Calculated properties

Q: What does DFT-r2SCAN give for TaLiO3 in No. 12?
A: The formation enthalpy is -2.9 eV atom⁻¹.
When TaLiO3 (rhombohedral, R3c) is measured, the formation enthalpy is -2.935 eV/atom (powder, 298 K, oxide melt solution calorimetry with thermochemical cycle).

Task: estimate the r2SCAN+U result for V3FeMg2O11 in No. 2.
Answer: formation enthalpy -2.5 eV atom⁻¹

Q: What does DFT-HSE06 give for HfRuCu4 in F-43m (remark: doubtful: it includes the strain energy of another functional's geometry)?
A: The formation enthalpy is -0.1 eV atom⁻¹.

Task: estimate the r2SCAN+D3(BJ) result for Te4As3PSe2 in No. 8 (remark: doubtful: it includes the strain energy of another functional's geometry).
Answer: formation enthalpy 0.0 eV atom⁻¹

Task: estimate the DFT-PBEsol result for okayamalite (Ca2B2SiO7).
Answer: formation enthalpy -3.0 eV atom⁻¹

Task: estimate the SevenNet-l3i5+D3(BJ) (machine-learned potential) result for AgSr2O2Br in No. 166.
Answer: formation enthalpy -2.1 eV atom⁻¹

Task: estimate the DFT-HSE06 result for zincospiroffite (Zn2Te3O8).
Answer: formation enthalpy -1.2 eV atom⁻¹
In experiments on it, the formation enthalpy is -1722 kJ/mol (powder, 298.15 K, acid-solution calorimetry in 5 N HCl).

Q: What does r2SCAN+rVV10 give for Sn3SiC4 in No. 187?
A: The formation enthalpy is 1.1 eV atom⁻¹.

Task: estimate the r2SCAN+rVV10 result for CaAu2F12 in P-4m2.
Answer: formation enthalpy -1.7 eV atom⁻¹

Q: What does r2SCAN+rVV10 give for BeCs2GeSe4 in No. 70?
A: The formation enthalpy is -1.0 eV atom⁻¹.

Task: estimate the DFT-r2SCAN result for RhScP in No. 11.
Answer: formation enthalpy -1.4 eV atom⁻¹

Q: What does DFT-r2SCAN give for FeSb3 skutterudite?
A: The formation enthalpy is 0.0 eV atom⁻¹.